{"formula": "Heusler GaMnCo2", "lab value": "formation enthalpy -120 kJ/mol (powder, 298 K, high-temperature direct synthesis calorimetry)", "xc": "GGA-PBEsol", "formation energy [eV per atom]": -0.25}
{"formula": "Ge3SSeTe4", "sg": "P3m1", "xc": "rev-vdW-DF2", "formation energy [eV per atom]": -0.02}
{"formula": "AlIr2Ta2", "sg": "P4/mbm", "xc": "r²SCAN+rVV10", "remark": "doubtful: it includes the strain energy of another functional's geometry", "formation energy [eV per atom]": -0.51}
{"formula": "Al4AuCuSc6", "sg": "I4/mmm", "xc": "GGA-PBEsol", "formation energy [eV per atom]": -0.49}
{"formula": "Ir2Hf3Dy", "sg": "Pmc21", "xc": "r²SCAN", "formation energy [eV per atom]": -0.83}
{"formula": "Li2Zn3", "sg": "P-3m1", "xc": "PET-MAD-S 1.6 (machine-learned potential)", "formation energy [eV per atom]": 0.04}
{"formula": "HfNbNiSi2", "sg": "C2/m", "xc": "r²SCAN", "formation energy [eV per atom]": -0.82}
{"formula": "Ca3Ga3TaSi2O14", "sg": "P321", "xc": "LAK", "formation energy [eV per atom]": -2.94}
{"formula": "CsTaF3", "sg": "Pm-3m", "xc": "r²SCAN+D3(BJ)", "formation energy [eV per atom]": -2.03}
{"formula": "GaZnEr", "sg": "P63mc", "xc": "r²SCAN", "formation energy [eV per atom]": -0.67}
{"formula": "AlMn3C", "sg": "Pm-3m", "xc": "r²SCAN", "formation energy [eV per atom]": -0.18}
{"formula": "Zr3SeCl7", "sg": "P3m1", "xc": "r²SCAN+rVV10", "formation energy [eV per atom]": -2.04}
{"formula": "Hf3CN2", "sg": "P-62m", "xc": "WC", "remark": "doubtful: it includes the strain energy of another functional's geometry", "formation energy [eV per atom]": -1.09}
{"formula": "SnY4La4Ge3N2", "sg": "Amm2", "xc": "MACE-MPA-0 (machine-learned potential)", "formation energy [eV per atom]": -1.07}
{"formula": "TaTi3N", "sg": "C2/m", "xc": "r²SCAN", "formation energy [eV per atom]": -0.80}
{"formula": "Zr4SiN2", "sg": "Cmcm", "xc": "r²SCAN", "formation energy [eV per atom]": -1.42}
{"formula": "TlAlSb2", "sg": "I-42d", "xc": "HSE06+D3", "formation energy [eV per atom]": 0.01}
{"formula": "Bi3Y4As", "sg": "Cmmm", "xc": "r²SCAN+rVV10", "formation energy [eV per atom]": -1.28}
{"formula": "Zn3Au2Ir", "sg": "Cmmm", "xc": "r²SCAN", "formation energy [eV per atom]": -0.23}
{"formula": "Ti2CoRhAs2", "sg": "Pm", "xc": "r²SCAN", "formation energy [eV per atom]": -0.92}
{"formula": "Pb4HgTeSe4", "sg": "I4/m", "xc": "HSE06", "remark": "doubtful: it includes the strain energy of another functional's geometry", "formation energy [eV per atom]": -0.46}
{"formula": "CuNa6S4", "sg": "P63mc", "xc": "PET-OMat-S (machine-learned potential)", "formation energy [eV per atom]": -0.90}
{"formula": "WSc2MgTe6", "sg": "P-1", "xc": "r²SCAN", "formation energy [eV per atom]": -0.91}
{"formula": "MgRbSbCl6", "sg": "P312", "xc": "PET-OMAD-S+D3(BJ) (machine-learned potential)", "formation energy [eV per atom]": -1.57}